| Compound | Space group | System | Theory | Remark | Result | experiment |
|---|---|---|---|---|---|---|
| MgSeO₄ | Cmcm | - | r2SCAN | - | effective mass of electrons along the crystallographic a axis 0.40 m0; electron effective mass along the b axis 0.60 m0; c-axis electron effective mass 0.65 m0 | - |
| TiNiSi-type MnCoGe | - | - | r2SCAN | - | elastic compliance constant s11 at T = 0 K 8.37 1/TPa; elastic compliance constant s22 at T = 0 K 7.56 1/TPa; elastic compliance constant s33 at T = 0 K 7.11 1/TPa; elastic compliance constant s12 at T = 0 K -1.19 1/TPa; elastic compliance constant s13 at T = 0 K -2.76 1/TPa; elastic compliance constant s23 at T = 0 K -3.84 1/TPa | - |
| Cd₂Sn₂PSb₃ | C2 | - | CAM-B3LYP | - | calculated minimum vertical band gap 2.296 eV | - |
| Ta2TiSiC4 | P3m1 | W substituting for Ta (site 1 of 2), 1 in 8 | HSE06 | doubtful: the cell isn't fully relaxed | substitution energy 1.51 eV | - |
| Ba₇Sr | Fm3̄m | - | r2SCAN | - | G 3.9 GPa; Young modulus 10.2 GPa; ν 0.30; theoretical density 3.31 g/cm³; incompressibility K 8.4 GPa; universal elastic anisotropy (AU) 7.1 | - |
| LaY₃Cr₄O₁₂ | Pm | - | r2SCAN+U | - | elastic constant C46 -1.9 GPa | - |
| TiCrMn | I4mm | - | optB86b-vdW | - | mean atomic volume 12.4 Å³/atom | - |
| rhombohedral perovskite KNbO₃ | - | - | MACE-MPA-0 (machine-learned potential) | - | E_form -2.60 eV/atom | KNbO3 (orthorhombic perovskite, Amm2): formation enthalpy -1336 kJ/mol (powder, 298 K, oxide melt solution calorimetry with thermochemical cycle) |
| CaCu₃O(PO₄)₃ | P2₁/m | - | HSE06 | - | calculated energy band gap 1.00 eV | - |
| W₄C₃ | R3̄m | - | MACE-MPA-0 (machine-learned potential) | - | single-crystal elastic constant C44 116.0 GPa; Poisson's ratio νH in the Hill approximation 0.350; polycrystalline longitudinal elastic wave velocity vl 5.247 km s⁻¹; speed of sound (shear waves, polycrystal) 2.519 km s⁻¹; Debye temperature from elastic constants 376.6 K | - |
| Y2IrSi3 | Fmmm | 193Ir Mössbauer spectrum | r2SCAN | - | Ir isomer shift relative to Ir metal 0.66 mm/s | - |
| C₂H₁₈CoN₂O₁₂S₂ | P1̄ | - | r2SCAN+U+rVV10 shifted to the HSE06 gap | - | long-wavelength index of refraction 1.56; ε∞ 2.44; real refractive index (589 nm) 1.57; long-wavelength Δn 0.022; birefringence at 589 nm 0.022; reciprocal dispersive power 79 | - |
| NaLuP₂S₆ | P1̄ | - | r2SCAN | - | elastic constant C24 -4.6 GPa; elastic constant C25 -0.5 GPa; elastic constant C26 -2.1 GPa; elastic constant C34 -6.2 GPa; elastic constant C35 -5.7 GPa; elastic constant C36 2.9 GPa | - |
| TiWVC3 | P3m1 | +0.5% biaxial strain in the (10-10) plane | PET-OMAD-S (machine-learned potential) | without LO-TO splitting | highest-frequency Γ mode without LO–TO splitting 684 cm⁻¹ | - |
| NaLi₂Sb₃S₆ | C2/m | - | r2SCAN | - | energy above the convex hull 60 meV/atom; energy of cohesion 3.20 eV/atom; theoretical density 3.80 g/cm³; DFT+SOC formation energy -0.726 eV/atom | - |
| Sr2PdGa2 | C2/m | - | r2SCAN | - | plasma frequency 3.24 eV; Fermi velocity vF (rms) 4.17 ×10⁵ m/s; product of electrical resistivity ρ and carrier mean free path λ 21.3 ×10⁻¹⁶ Ω m²; ωp,min 1.83 eV; largest intraband plasma frequency 4.59 eV; resistivity × MFP along the best axis 11.4 ×10⁻¹⁶ Ω m² | - |
| Ti8Fe3Ni | P422 | on the lattice of Zr8Fe3Ni | PBEsol | - | lowest optical phonon frequency at Γ (imaginary shown as negative) 59.42 cm⁻¹ | - |
| Sr₃Ni₄Cu₄ | I4̄3m | - | r2SCAN | - | quasi-static Q_LSPR (−ε1/ε2) at 633 nm 0.31; total solar absorptance of an opaque surface 39 %; visible light transmittance of a 10 nm film 30 %; mean imaginary dielectric constant ε₂ due to interband transitions at wavelengths of 800 to 2500 nm 48 | - |
| interface between largely disordered MgNb and a-HfO₂, with 4.5 O/nm² at the interface | - | - | r2SCAN with HSE06 band edges | a learned potential made the glass; doubtful | p-type barrier height 4.52 eV | - |
| SrLaCu₂As₂ | P3̄m1 | - | SCAN | - | near-Fermi-level density of states (DOS, window half-width ≈ 0.2 eV) 0.316 states/eV per atom | - |
| Ta₄VMo₃ | Pmmm | - | r2SCAN | - | G 76.3 GPa; Young modulus 204 GPa; ν 0.34; theoretical density 13.3 g/cm³; incompressibility K 212 GPa; universal elastic anisotropy (AU) 0.31 | - |
| Cs3Pr2PmS6 | C2/m | N on S's site, site 8j at 0.23 0.34 0.69 | r2SCAN+rVV10 with HSE06 band edges | further charges may be stable | zero-phonon line energy E_ZPL for capture of an electron by the defect with charge 0 2.03 eV; reorganization energy for electron capture by the q = 0 defect 0.80 eV; mean phonon energy ħω for electron capture at q = 0 24 meV; S (Huang–Rhys, lower bound) for e⁻ capture at q = 0 32.8; classical barrier for nonradiative electron capture in the 0 charge state 0.47 eV; PL peak position for radiative electron capture by the 0 charge state 1.23 eV | - |
| Ba3Ga2N4 | Pnna | - | r2SCAN | without LO-TO splitting | highest-frequency Γ mode without LO–TO splitting 610 cm⁻¹ | - |
| CaPdPb | P6̄2m | - | r2SCAN | - | plasma frequency 3.68 eV; Fermi velocity vF (rms) 5.10 ×10⁵ m/s; product of electrical resistivity ρ and carrier mean free path λ 21.0 ×10⁻¹⁶ Ω m²; ωp,min 3.36 eV; largest intraband plasma frequency 4.25 eV; resistivity × MFP along the best axis 17.9 ×10⁻¹⁶ Ω m² | - |
| AuCu2InSn4 | P-3m1 | - | PET-OMAD-S (machine-learned potential) | - | E_form -0.06 eV/atom | - |
| Nb3Cu | P4/nmm | - | r2SCAN | - | elastic constant C11 247 GPa; elastic constant C12 141 GPa; elastic constant C13 126 GPa; elastic constant C33 279 GPa; elastic constant C44 22.8 GPa; elastic constant C66 46.8 GPa | - |
| Li2HgTe2 | Fdd2 | (100) surface | r2SCAN+rVV10 | - | surface formation energy 0.27 J/m2 | - |
| titanite-type CaAlSiO₄F | - | - | r2SCAN | - | maximum polar-mode LO frequency ωLO 1034 cm⁻¹ | - |
| Na3Al(HPO4)(PO4)(OH) | C2/m | - | HSE06 | - | ε∞ 2.28; refractive index 1.51; n_max − n_min 0.032; sub-gap reflectivity R 0.041; electronic polarizability αe 13.4 Å³ per formula unit | - |
| K₃AcNb₂O₈ | P3̄m1 | - | r2SCAN | - | conduction-band effective mass 0.58 m0 | - |
| C₁₆H₁₂MnN₂O₄ | P1̄ | - | r2SCAN+rVV10 | - | linear pressure coefficient of Eg -152 meV/GPa; calculated band gap volume deformation potential 3.06 eV; calculated change in the smallest direct energy gap per unit volumetric strain 3.02 eV; slope of ln(magnetic moment) vs. ln(volume) -0.02; incompressibility K 20.1 GPa | - |
| Ba₄Cu₃Al | Pmm2 | - | r2SCAN | - | ρλ along the worst axis 41.7 ×10⁻¹⁶ Ω m² | - |